DFT results

Calculations on chalcopyrite CuGaS2 [I-42d] with DFT (r2SCAN) yield an average volume per atom of 19 A^3/atom. Measurements on it find a volume of 18.75 Å³/atom (diffraction).
With r2SCAN+rVV10, we obtain for La2FeS4 [P2/c] an average volume per atom of 24 A^3/atom.
With DFT (r2SCAN), we obtain for orthorhombic Hf-Re-Os-Au compound Hf12Re5Os4Au5 [Cmmm] an average volume per atom of 18 A^3/atom.
Calculations on orthorhombic aluminum vanadium oxide Al2VO5 [Cmcm] with r2SCAN+U yield an average volume per atom of 10 A^3/atom.
Calculations on rhombohedral SrZnAsCl [R-3m] with r2SCAN+rVV10 yield an average volume per atom of 25 A^3/atom.
Calculations on rhombohedral strontium silver antimonide Sr2AgSb [R-3m] with rMS-RPBEl yield an average volume per atom of 32 A^3/atom.
Calculations on 6H-ZnS [P63mc] (at 4.5 GPa) with r2SCAN+D4 yield an average volume per atom of 18 A^3/atom. In the lab, ZnS (16-layer polytype, P63mc) at ambient pressure shows a volume of 19.78 Å³/atom (diffraction).
Calculations on In4AlP2Sb3 [R3m] with DFT (LDA) yield an average volume per atom of 29 A^3/atom.
Calculations on rhombohedral Ge2Se3 [R-3m] with r2SCAN+rVV10 yield an average volume per atom of 22 A^3/atom.
Calculations on orthorhombic rubidium palladium oxide Rb2PdO2 [Immm] with DFT (r2SCAN) yield an average volume per atom of 18 A^3/atom.
Calculations on orthorhombic La-Ni-Al compound LaNi2Al10 [Cmcm] with DFT (r2SCAN) yield an average volume per atom of 16 A^3/atom.
With DFT (r2SCAN), we obtain for HoSb2O4I [P4/mmm] an average volume per atom of 17 A^3/atom.
Calculations on monoclinic praseodymium copper oxide Pr4Cu2O7 [C2/m] with r2SCAN+rVV10 yield an average volume per atom of 15 A^3/atom.
With DFT (r2SCAN), we obtain for orthorhombic Ba2NbO3N [Immm] an average volume per atom of 16 A^3/atom.
With r2SCAN+rVV10, we obtain for orthorhombic potassium europium cadmium antimonide KEu2Cd2Sb3 [Pnma] an average volume per atom of 30 A^3/atom.
Calculations on orthorhombic lithium scandium hafnium sulfide LiScHfS4 [Imma] with DFT (r2SCAN) yield an average volume per atom of 21 A^3/atom.
Calculations on hexagonal Al3PAs2 [P6_3mc] with DFT (r2SCAN) yield an average volume per atom of 22 A^3/atom.
Calculations on tetragonal V-Zn compound VZn2 [I4/mmm] with DFT (r2SCAN) yield an average volume per atom of 14 A^3/atom.
With hybrid DFT (HSE06), we obtain for rhombohedral Cu-Pb compound Cu6Pb [R-3m] an average volume per atom of 14 A^3/atom.
With DFT (r2SCAN), we obtain for MnNi14Ge [P4/mmm] an average volume per atom of 11 A^3/atom.
With DFT (r2SCAN), we obtain for trigonal Ag-Ga-Al compound Ag3Ga2Al4 [P-3m1] an average volume per atom of 17 A^3/atom.
Calculations on D019 WCo3 ((0001) biaxial strain, ε = -1.2%) with DFT (r2SCAN) (remark: doubtful) yield an average volume per atom of 11 A^3/atom. Measurements on unstrained WCo3 (P63/mmc) find a volume of 11.69 Å³/atom (diffraction).
With DFT-PBEsol, we obtain for K2Se5 [C2/m] (at 2 GPa) an average volume per atom of 26 A^3/atom.
Calculations on rhombohedral calcium tin arsenide CaSn2As2 [R-3m] with r2SCAN+rVV10 yield an average volume per atom of 26 A^3/atom.
With DFT (LDA), we obtain for hexagonal Ti-Cu-Al compound TiCuAl [P6_3/mmc] an average volume per atom of 14 A^3/atom.
With DFT (r2SCAN), we obtain for cubic Rh-Hf-Al compound Rh2HfAl [Fm-3m] an average volume per atom of 15 A^3/atom.
With r2SCAN+rVV10, we obtain for RbKCa2Sb2 [P4mm] an average volume per atom of 39 A^3/atom.
Calculations on K4CdAs2 [R-3m] (at 2 GPa) with DFT-PBEsol yield an average volume per atom of 34 A^3/atom. As measured, K4CdAs2 (R-3m) at ambient pressure has a volume of 38.42 Å³/atom (diffraction).
Calculations on orthorhombic chromium molybdenum oxide Cr2Mo3O12 [Pbcn] with DFT (r2SCAN) yield an average volume per atom of 13 A^3/atom.
With hybrid DFT (HSE06), we obtain for monoclinic magnesium nickel oxide MgNi2O3 [C2/c] (remark: not the ground state) an average volume per atom of 9 A^3/atom.
Calculations on MoAu [Pm-3m] with EAM (force field) yield an average volume per atom of 17 A^3/atom.
With DFT (r2SCAN), we obtain for cubic La-Ni-Sn compound LaNi4Sn12 [Im-3] an average volume per atom of 23 A^3/atom.